Compound	Space group	Method	Result	experiment
GaB3N4	P-43m	r²SCAN+D3(BJ)	heat of formation -0.81 eV per atom	-
AgNi3Ca2Sb4	#115	r2SCAN	ε2 at 0.5 eV excluding the intraband (Drude) term 72; ε2 at 0.75 eV excluding the intraband (Drude) term 42; ε2 at 1 eV excluding the intraband (Drude) term 28; ε2 at 1.25 eV excluding the intraband (Drude) term 19; ε2 at 1.5 eV excluding the intraband (Drude) term 12; ε2 at 2 eV excluding the intraband (Drude) term 7.4	-
BeO (10-10) [P63mc] deposited on Mg3Sb2 (0001) [P-3m1], fit 2	-	r²SCAN+rVV10 with HSE06 band edges	valence-band edge of BeO above that of Mg3Sb2 -4.94 eV; conduction-band edge of BeO above that of Mg3Sb2 4.14 eV	-
AlInHgTe4	#82	r²SCAN+rVV10 shifted to the HSE06 gap	zero-frequency electronic refractive index 2.98; ion-clamped dielectric constant 8.86; optical constant n at 589 nm 3.59; static electronic birefringence 0.090; birefringence at 589 nm 0.150; photon energy at which the direct absorption coefficient reaches 1 μm⁻¹ 1.83 eV	-
NbTa3N4O4	#1	r2SCAN	direction-averaged optical dielectric constant 8.271; mean long-wavelength refractive index 2.876	-
rhombohedral YOF	R-3m	HSE06	calculated bandgap 6.64 eV	band gap = 7.2 eV (powder)
Pt2Y3	#164	r2SCAN	worst-axis ρ0λ 19.6 ×10⁻¹⁶ Ω m²	-
Rh8SbTe2	#71	r2SCAN	volume-normalised absorption cross-section of a small spherical particle in water over 400–700 nm 13 μm²/μm³; volume-normalised absorption cross-section of a small spherical particle in water over 700–1350 nm 3.1 μm²/μm³	-
BaSr2SnN	P4/mmm	r²SCAN+rVV10	N quadrupolar coupling constant CQ (absolute value) 1.36 MHz; highest ν_NQR(N) 1.02 MHz	-
ordered ZnTe0.25S0.75	#215	r²SCAN+rVV10	net magnetic moment μ 0.00 μB per atom	-
ZnHgMg2S4	#156	r2SCAN	effective mass of electrons 0.22 m₀	-
Cu2Zn3V	#123	r2SCAN	average volume per atom 12.7 Å^3/atom	-